Simulation summary

crystal  space group  case  experiment  method  volume per atom [Å³ per atom]
orthorhombic TiPt<sub>2</sub>  Cmmm, no. 65  -  -  SevenNet-0 (machine-learned potential)  15.7
orthorhombic CdMn<sub>2</sub>SnS<sub>4</sub>  Cmmm, no. 65  -  -  r²SCAN  20.1
orthorhombic Si<sub>3</sub>As<sub>2</sub>P  Amm2, no. 38  -  -  r²SCAN  25.1
triclinic RbTlBi<sub>2</sub>O<sub>4</sub>  P1, no. 1  -  -  r²SCAN  21.2
TiS2  Pbcn  -  TiS2 (C2/m): volume = 39.12 Å³/atom (diffraction)  PBEsol  18.2
cubic V<sub>7</sub>Ga  Im-3m, no. 229  -  -  PBE  13.6
Ba2ScSbO6  Fm-3m  -  -  r²SCAN  13.9
Lu2YPt2  R-3  -  -  r²SCAN  23.2
RbAg2NbSe4  C2/m  -  -  r²SCAN  29.7
RbCd4As3  P4/mmm  -  RbCd4As3 (R-3m): volume = 26.70 Å³/atom (200 K, diffraction)  r2SCAN+rVV10  26.4
LaHfNbO6  P312  -  -  PBE  14.6
O3-NaScO<sub>2</sub>  -  pressure: 2 GPa  NaScO2 (R-3m) at ambient pressure: volume = 11.77 Å³/atom (diffraction)  LDA  10.9
cubic V  Im-3m, no. 229  -  volume = 13.83 Å³/atom (diffraction)  MS2  13.3
Be2AsN3  Cmc21  -  -  r2SCANh  8.5
rhombohedral Rb<sub>2</sub>Pt<sub>3</sub>Tl<sub>5</sub>  R-3m, no. 166  -  -  r²SCAN  29.2
anatase TiO<sub>2</sub>  -  (110) plane strained biaxially by +3%  unstrained TiO2 (I41/amd): volume = 11.35 Å³/atom (298 K, diffraction)  PBEsol  11.6
monoclinic ZrSeS<sub>2</sub>  P2<sub>1</sub>/m, no. 11  -  -  rev-vdW-DF2  21.5
CsCl-type ScAg  -  pressure: 5 GPa  ScAg (Pm-3m) at ambient pressure: volume = 19.86 Å³/atom (diffraction)  PBEsol  18.4
trigonal BaF<sub>2</sub>  P-3m1, no. 164  -  BaF2 (Fm-3m): volume = 19.86 Å³/atom (diffraction)  r2SCAN+rVV10  19.4
zinc-blende InP  -  -  volume = 25.03 Å³/atom (diffraction)  GFN1-xTB (tight binding)  26.7
cubic Cs<sub>4</sub>MgCr<sub>3</sub>Br<sub>12</sub>  Im-3, no. 204  -  -  r²SCAN  30.9
Zr<sub>2</sub>PbC MAX phase  -  -  -  r2SCAN+rVV10  18.5
Cs3BiO4  Pmmn  -  -  r2SCAN+rVV10  25.6
Li2Zn(CO3)2  P-1  -  -  r²SCAN  9.4